Simulation summary

crystal & symmetry & case & method & remark & result & expt. \\
\hline
C3 Cr1 Y3 & Cmcm, #63 & - & DFT-r2SCAN & metallic, and in good metals electrons carry most of the heat & Pugh's ductility index (B/G) 1.78; longitudinal speed of sound 6.48 km/s; shear wave velocity 3.67 km/s; average sound velocity 4.08 km/s; ΘD 480 K; lower limit of lattice thermal conductivity 1.2 W m⁻¹ K⁻¹ & - \\
orthorhombic Sr3Sn2O7(100) on top of tetragonal Cu2ZnGeSe4(001) & - & - & r2SCAN+rVV10 & - & W_sep 0.82 J/m2; d_min (film–substrate) 1.93 Å; interface dipole barrier -2.11 eV & - \\
amorphous 29.2Al2O3–24.6La2O3–46.2HfO2 (mol%) & - & - & r2SCAN+rVV10 & a learned potential made the glass & density ρ 6.294 g cm⁻³; Young's modulus (Y) 111.847 GPa; average cation coordination number 5.843; mean bond length ⟨d⟩ 2.177 Å; E_form -3.574 eV atom⁻¹ & - \\
V11Pt & Immm & - & DFT-r2SCAN & - & (ρλ)_max (worst transport axis) 9.07 ×10⁻¹⁶ Ω m² & - \\
alpha-CF4 & - & - & rev-vdW-DF2 & - & volume per atom 13.4 Å3/atom & volume = 13.28 Å³/atom (diffraction) \\
Ge6 Mg4 Pt7 & Im-3m, #229 & - & DFT-r2SCAN & - & modulus of rigidity 65.7 GPa; Young's modulus (Y) 171 GPa; Poisson's coefficient ν 0.30; density ρ 11.4 g cm⁻³; inverse volume compressibility 145 GPa; universal elastic anisotropy index 0.00 & - \\
CaGeO3 perovskite & Pnma, #62 & - & rev-vdW-DF2 & - & volume per atom 10.6 Å3/atom & volume = 10.32 Å³/atom (diffraction) \\
In2S & P31m & electrons & HSE06 + SOC & - & Seebeck coefficient α for a doping density of 1e+18/cm³ at 600 K 67 μV K⁻¹; Seebeck coefficient α for a doping density of 1e+19/cm³ at 600 K 66 μV K⁻¹; Seebeck coefficient α for a doping density of 1e+20/cm³ at 600 K 46 μV K⁻¹; Seebeck coefficient α for a doping density of 1e+21/cm³ at 600 K -71 μV K⁻¹ & - \\
NaPb2PuCl8 & P2/m & - & r2SCAN+rVV10 & - & absolute value of the spin moment μS at the Pu site (SOC included) 4.54 μB; net spin moment μS from a spin-orbit calculation 4.85 μB per formula unit & - \\
Cs1 F4 V1 & P2/c, #13 & (10-1)-oriented surface, Cs2F2 termination above 3 F, from the bulk band edges & DFT-HSE06 & - & valence band maximum below the vacuum level 4.89 eV & - \\
Cs2MgCl4 & Pnma & (001) surface, ending in Cs over 2 Cl, from the bulk band edges & r2SCAN+rVV10 & - & surface electron affinity 0.98 eV & - \\
Sc2 Si1 & Pnma, #62 & - & DFT-r2SCAN & - & magnetization 0.35 T; spin polarisation at the Fermi level -13 % & - \\